First-principles data

Task: estimate the r²SCAN result for Au substituting for Pt in YPtCuGa2 [P4/nmm] (1 in 6).
Answer: lattice parameter a 4.166 Å, lattice constant c 10.27 Å, average nearest-neighbor distance at the 5-coordinate dopant site 2.615 Å and ΔV/V (per-atom volumes) 0.308 %

Q: What does r²SCAN give for As replacing Se in rhombohedral Al₄CdP₄Se [R3m] (1 out of 4)?
A: The lattice parameter a is 3.913 Å, the lattice constant c is 49.35 Å, the average nearest-neighbor distance at the 4-coordinate dopant site is 2.546 Å and the ΔV/V (per-atom volumes) is -0.139 %.

Q: What does r²SCAN give for skutterudite Ge₁₂Pt₄Sr?
A: The lattice parameter a is 8.682 Å.
When it is measured, a = 8.651 Å (295 K, powder X-ray diffraction).

Task: estimate the r2SCAN+D3(BJ) result for C18H10Cl2N2O4 [P21/c] (at 1.5 GPa).
Answer: lattice parameter a 12.06 Å, b 3.485 Å, ρ 1.945 g/cm³, average nearest-neighbor distance ⟨dNN⟩ 1.200 Å, min. C–1NN distance 1.077 Å and longest C bond length in the first coordination shell 1.529 Å

Q: What does HSE06+D3 give for triclinic P₂S₇ [P1̄]?
A: The lattice parameter a is 6.253 Å, the b is 6.524 Å and the lattice constant c is 11.38 Å.

Task: estimate the PBEsol result for Al replacing Sn (6-fold site) in orthorhombic Co₂CuSn₂ [Pmma] (dopant: Al, 12.5%).
Answer: lattice parameter a 5.147 Å, b 4.026 Å, lattice constant c 7.040 Å, average nearest-neighbor distance at the 6-coordinate dopant site 2.492 Å and ΔV/V (per-atom volumes) -1.876 %

Q: What does PBEsol give for gamma-manganese(II) sulfide (remark: not the ground state)?
A: The lattice parameter a is 3.934 Å, the lattice constant c is 6.338 Å, the ρ is 3.401 g/cm³, the average nearest-neighbor distance ⟨dNN⟩ is 2.397 Å, the min. Mn–1NN distance is 2.397 Å and the longest Mn bond length in the first coordination shell is 2.405 Å.
In experiments on MnS (P63mc), a = 3.985, c = 6.45 Å (wurtzite, 298 K) and the density is 3.248 g/cm³ (wurtzite).

Task: estimate the PBEsol result for orthorhombic Ag₂BaGeS₄ [I222].
Answer: lattice parameter a 6.664 Å, b 6.897 Å, lattice constant c 7.949 Å, ρ 5.035 g/cm³ and average nearest-neighbor distance ⟨dNN⟩ 2.408 Å
Measurements on Ag2BaGeS4 (tetragonal, I-42m) find a density of 4.898 g/cm³ (calculated from X-ray cell).

Task: estimate the revTPSS result for BaFeSi4O10 [P4/ncc].
Answer: lattice parameter a 7.562 Å and lattice constant c 16.338 Å
Experiment gives BaFeSi4O10 (P4/ncc) a = 7.52, c = 16.08 Å.

Task: estimate the r²SCAN result for trigonal Ba₃FeO₉Sn₂ [P3̄m1] (external pressure of 2.5 GPa).
Answer: lattice parameter a 5.731 Å, lattice constant c 7.031 Å, ρ 7.052 g/cm³, average nearest-neighbor distance ⟨dNN⟩ 2.166 Å, min. O–1NN distance 1.962 Å and longest O bond length in the first coordination shell 2.075 Å

Q: What does optB86b-vdW give for B2 MgY [Pm3̄m]?
A: The lattice parameter a is 3.774 Å.
Experimentally, MgY (Pm-3m) has a = 3.79 Å (CsCl type, 298 K).

Q: What does PBEsol give for tetragonal AlCo₂GaNi₂Ti₂ [P4̄m2]?
A: The lattice parameter a is 4.088 Å, the lattice constant c is 5.792 Å, the ρ is 7.338 g/cm³, the average nearest-neighbor distance ⟨dNN⟩ is 2.502 Å and the average distance between Co and its 8 nearest neighbours is 2.505 Å.

Q: What does HSE06 give for trigonal AlAs₂In₃P₂ [P3m1]?
A: The lattice parameter a is 4.157 Å, the lattice constant c is 13.71 Å, the ρ is 4.722 g/cm³, the average nearest-neighbor distance ⟨dNN⟩ is 2.532 Å, the min. P–1NN distance is 2.491 Å and the longest P bond length in the first coordination shell is 2.573 Å.

Task: estimate the r²SCAN result for orthorhombic copper germanium telluride [Imm2] (ε_[001] = +0.5%, uniaxial).
Answer: lattice parameter a 4.278 Å, b 12.63 Å, lattice constant c 5.961 Å, ρ 6.007 g/cm³, average nearest-neighbor distance ⟨dNN⟩ 2.567 Å and min. Ge–1NN distance 2.616 Å
In experiments on Cu2GeTe3 (Imm2), a = 4.212 Å (X-ray powder diffraction, on the paper's own axes). In experiments on unstrained Cu2GeTe3 (tetragonal), the density is 6.13 g/cm³ (X-ray density from measured cell).

Task: estimate the r²SCAN result for monoclinic InSc₃Te₆Tl₂ [C2/m].
Answer: lattice parameter a 7.363 Å, b 12.75 Å, lattice constant c 8.432 Å, ρ 6.243 g/cm³, average nearest-neighbor distance ⟨dNN⟩ 3.068 Å and angle between the a and c axes of the conventional cell 106.9 deg

Q: What does PBEsol give for orthorhombic As₂KNa₅ [Immm]?
A: The lattice parameter a is 4.916 Å, the b is 8.980 Å, the lattice constant c is 11.05 Å, the ρ is 2.069 g/cm³, the average nearest-neighbor distance ⟨dNN⟩ is 2.996 Å and the average distance between K and its 8 nearest neighbours is 3.694 Å.

Task: estimate the r²SCAN result for Zn5SeTe4 [I-4].
Answer: lattice parameter a 9.524 Å, lattice constant c 6.023 Å, ρ 5.570 g/cm³ and average nearest-neighbor distance ⟨dNN⟩ 2.557 Å

Task: estimate the r²SCAN result for tetragonal Mg₂N₄SiSn [I4̄] ((001) biaxial strain, ε = -1.5%).
Answer: lattice parameter a 4.631 Å, lattice constant c 8.986 Å, ρ 4.333 g/cm³, average nearest-neighbor distance ⟨dNN⟩ 1.876 Å, min. Mg–1NN distance 2.063 Å and longest Mg bond length in the first coordination shell 2.097 Å

Task: estimate the r²SCAN result for rhombohedral CoPd₂PtSe₆ [R3̄].
Answer: lattice parameter a 6.369 Å, lattice constant c 16.64 Å, ρ 8.018 g/cm³ and average nearest-neighbor distance ⟨dNN⟩ 2.447 Å

Task: estimate the r²SCAN result for Z phase (CrNTa) ((001) biaxial strain, ε = +0.75%).
Answer: lattice parameter a 3.017 Å, lattice constant c 7.346 Å, ρ 12.26 g/cm³, average nearest-neighbor distance ⟨dNN⟩ 2.100 Å, min. Ta–1NN distance 2.162 Å and longest Ta bond length in the first coordination shell 2.303 Å

Task: estimate the r²SCAN result for YRh2P2 [P4/nmm] (+1% uniaxial strain along [001]).
Answer: lattice parameter a 4.084 Å, lattice constant c 9.550 Å, ρ 7.435 g/cm³, average nearest-neighbor distance ⟨dNN⟩ 2.502 Å, min. P–1NN distance 2.317 Å and longest P bond length in the first coordination shell 2.441 Å

Task: estimate the PBEsol result for cubic AlCuIrZr [F4̄3m].
Answer: lattice parameter a 6.258 Å, ρ 10.14 g/cm³ and average nearest-neighbor distance ⟨dNN⟩ 2.710 Å

Task: estimate the rVV10 result for monoclinic Nb₂O₁₅Pb₂Se₄ [C2/c].
Answer: lattice parameter a 26.978 Å, b 7.057 Å, lattice constant c 7.745 Å and lattice parameter β 93.94 deg

Task: estimate the PBEsol result for orthorhombic InMn₅ [Cmmm] (ε_[010] = +1%, uniaxial).
Answer: lattice parameter a 3.818 Å, b 10.18 Å, lattice constant c 3.812 Å, ρ 8.731 g/cm³, average nearest-neighbor distance ⟨dNN⟩ 2.418 Å and min. Mn–1NN distance 2.276 Å

Q: What does r2SCAN+rVV10 give for S replacing O in triclinic Br₄OTlW [P1̄] (1 out of 4)?
A: The lattice parameter a is 3.976 Å, the b is 6.779 Å, the lattice constant c is 7.590 Å, the average nearest-neighbor distance at the 2-coordinate dopant site is 2.198 Å and the ΔV/V (per-atom volumes) is 2.726 %.

Q: What does r2SCAN+D3 give for orthorhombic PrPt [Pnma]?
A: The lattice parameter a is 7.384 Å, the b is 4.583 Å and the lattice constant c is 5.725 Å.

Task: estimate the r²SCAN result for Au replacing Pt in tetragonal Ir₂PtRh₉ [P4/mmm] (1 out of 4).
Answer: lattice parameter a 3.819 Å, lattice constant c 11.49 Å, average nearest-neighbor distance at the 12-coordinate dopant site 2.746 Å and ΔV/V (per-atom volumes) 0.299 %

Q: What does PBEsol give for monoclinic Ba₂CaSSe₃Sn [Pm]?
A: The lattice parameter a is 7.548 Å, the b is 4.366 Å, the lattice constant c is 7.633 Å, the ρ is 4.913 g/cm³, the average nearest-neighbor distance ⟨dNN⟩ is 3.000 Å and the angle between the a and c axes of the conventional cell is 109.3 deg.

Q: What does r²SCAN give for Ta2GaC MAX phase [P63/mmc]?
A: The lattice parameter a is 3.110 Å, the lattice constant c is 13.56 Å, the ρ is 12.97 g/cm³ and the average nearest-neighbor distance ⟨dNN⟩ is 2.336 Å.
As measured, Ta2GaC (P63/mmc) has a = 3.1, c = 13.57 Å (MAX phase) and a density of 13.05 g/cm³ (theoretical density from lattice parameters).

Task: estimate the r²SCAN result for tetragonal Nb₂Ni₃Ti [P4/mmm].
Answer: lattice parameter a 2.744 Å, lattice constant c 10.95 Å, ρ 8.257 g/cm³, average nearest-neighbor distance ⟨dNN⟩ 2.633 Å and average distance between Ni and its 14 nearest neighbours 2.828 Å

Task: estimate the BLYP result for cubic perovskite KMnF3 [Pm-3m].
Answer: lattice parameter a 4.286 Å
As measured, it has a = 4.19 Å.

Q: What does r²SCAN give for ScHfMo4 [F-43m] (at 2.5 GPa)?
A: The lattice parameter a is 7.522 Å, the ρ is 9.476 g/cm³, the average nearest-neighbor distance ⟨dNN⟩ is 2.810 Å, the min. Sc–1NN distance is 3.118 Å, the longest Sc bond length in the first coordination shell is 3.257 Å and the volumetric strain is -1.296 %.